Calculated properties

| crystal | symmetry | system | theory | volume [Å³/atom] | experimental value |
|---|---|---|---|---|---|
| In$_2$GaP$_3$ (indium gallium phosphide) | Imm2 | - | r2SCAN meta-GGA | 23.8 | - |
| HgWO$_4$ (mercury tungsten oxide) | C2/c | - | r2SCAN meta-GGA | 13.7 | volume 13.47 Å³/atom (295 K, diffraction) |
| rock-salt HfN | Fm-3m | +1.6% uniaxial strain along [110] | DFT (PBE) | 11.7 | unstrained HfN (Fm-3m): volume 11.53 Å³/atom (diffraction) |
| Li3Gd5Pt3Te9 | P31m | - | r2SCAN+rVV10 | 28.1 | - |